| Formula | Space group | System | Method | Volume [Å³ per atom] | measured |
|---|---|---|---|---|---|
| Ni4TiZr2Sb4 | Pm, #6 | - | r2SCAN | 18 | - |
| CeCl3F | C2/m, #12 | - | r2SCAN+rVV10 | 23 | - |
| La12Ni5Zn | Immm | - | r2SCAN | 28 | - |
| Ru3Tm2Ge5 | Ibam, #72 | - | r2SCAN | 17 | - |
| Nb8AsP7 | Cmm2, #35 | -0.8% (010) biaxial strain | r2SCAN+SOC | 16 | - |
| AgLuSr2F8 | I4/mmm, #139 | - | HSE06 | 15 | - |
| Al7Th2 | Pbam, #55 | - | r2SCAN | 21 | - |
| InSeO3F | P21/m, #11 | - | HSE06 | 15 | - |
| Mo3Ta | Immm, #71 | - | PBEsol | 16 | - |
| Hf6Ge2N | P-31m | - | PET-MAD-S 1.6 (machine-learned potential) | 20 | - |
| NbZnF6 | P312, #149 | pressurized to 5 GPa | r2SCAN | 12 | - |
| Hg5Cd2Te7 | R3m, #160 | - | PBEsol | 34 | - |
| CuW3 | Immm, #71 | - | PET-OMat-S (machine-learned potential) | 15 | - |
| PtBa | P63/mmc, #194 | - | HSE06 | 31 | volume = 30.01 Å³/atom (293 K, diffraction) |
| GaZn8Cu6 | R-3, #148 | - | r2SCAN | 14 | - |
| GaPd2In | Cmcm, #63 | - | HSE06 | 16 | - |
| C7H9FN2O2 | P-1 | - | r2SCAN+rVV10 | 9 | volume = 9.72 Å³/atom (296 K, diffraction) |
| K4AsBr | I41/amd | - | r2SCAN+rVV10 | 40 | - |
| TlPd2 | Pnma, #62 | - | r2SCAN | 17 | - |
| SnGaTi2Ge2 | P1, #1 | - | r2SCAN | 17 | - |
| Ni5Ge | Cmmm | - | PBEsol | 11 | - |
| AuBiTl2Br6 | P1, #1 | - | r2SCAN+rVV10 | 33 | - |
| FeCrVNb | F-43m, #216 | - | r2SCAN | 14 | - |
| Cr2GaNa3O6 | C2/m, #12 | - | r2SCAN+U | 10 | - |